DFT results

formula	symmetry	case	functional	remark	result	measured
Fe7Ga3	C2/m	-	DFT (r2SCAN)	-	Fe 3d projected DOS at the Fermi level (states/eV per Fe atom) 0.43; Ga 4s projected DOS at the Fermi level (states/eV per Ga atom) 0.036; Ga 4p projected DOS at the Fermi level (states/eV per Ga atom) 0.23	-
Zr–Ni amorphous alloy (65 at.% Zr and 35 at.% Ni)	-	-	DFT (r2SCAN)	a learned potential made the glass; this method failed its lab check	total thermal conductivity at 600 K 9.73 W/(m·K)	-
ZrCoZnIn	F-43m	-	WC	-	DOS within ~0.4 eV of EF 0.515 states/eV per atom	-
monoclinic Cd3HgO6Zn2	C2/m	-	MACE-MPA-0 (machine-learned potential)	-	max. Γ phonon freq. (computed cell) 449.0 cm^-1	-
rock-salt CaTe	Fm-3m	-	hybrid DFT (HSE06)	-	G_iso 25.5 GPa; polycrystalline elastic modulus E 62.9 GPa; isotropic Poisson's ratio 0.232; stiffness matrix element C11 87.8 GPa; stiffness matrix element C12 14.8 GPa; stiffness matrix element C13 14.8 GPa	-
tetragonal AlV2	I4/mmm	-	DFT (r2SCAN)	-	dNN(V–V) 2.51 Å; nearest-neighbour bond length d(V–Al) 2.72 Å	-
single-layer Sb2Te3 in contact with Sb(0001)	-	-	r²SCAN+rVV10	-	unrelaxed interfacial cleavage energy 0.364 J/m2; sheet-to-surface distance 2.899 Å; contact work function 4.183 eV; sheet-induced vacuum level shift 0.025 eV	-
monoclinic Bi2ScTe6Tl3	C2/m	-	r²SCAN+rVV10	-	effective mass mn* for electrons 9° away from [10−1] 0.19 m_e; effective mass mn* for electrons 14° away from [101] 0.47 m_e; conduction-band effective mass along b 0.64 m_e	-
triclinic C15H11ClO2	P-1	-	r²SCAN+rVV10	-	C24 -0.5 GPa; C25 0.1 GPa; C26 0.8 GPa; C34 -1.2 GPa; C35 3.6 GPa; C36 -2.6 GPa	-
LaRhIr2	R-3m	-	DFT (r2SCAN)	-	width of the photon-energy range with hyperbolic dispersion 0.00 eV; mean imaginary part of the interband dielectric function from 800 to 2500 nm 51	-
CrVF5	C2/c	-	r²SCAN+U	-	mean local plus induced spin moment per Cr atom 4 Bohr magnetons; mean local plus induced spin moment per V atom 2 Bohr magnetons	-
Li2O	Fm-3m	(110) surface, ending in Li2O over Li2O, from the bulk band edges	hybrid DFT (HSE06)	-	surface electron affinity -0.80 eV	-
δ-Er2S3	-	-	RPBE	-	V/N 24.1 Å^3/atom	volume = 22.95 Å³/atom (diffraction)
Zr6Ni7Al16	Fm-3m	-	DFT (r2SCAN)	-	plasma energy 2.37 eV; Fermi-surface rms average of vF 2.68 ×10⁵ m/s; ρλ 28.3 ×10⁻¹⁶ Ω m²	-
monoclinic As3BaBePa	P2_1/m	-	r²SCAN+rVV10	-	Be NQCC (absolute value) 0.162 MHz; highest ν_NQR(Be) 0.082 MHz	-
tetragonal InRh4Sc2Zn	P4/mmm	-	DFT (r2SCAN)	-	bulk modulus B 167 GPa	-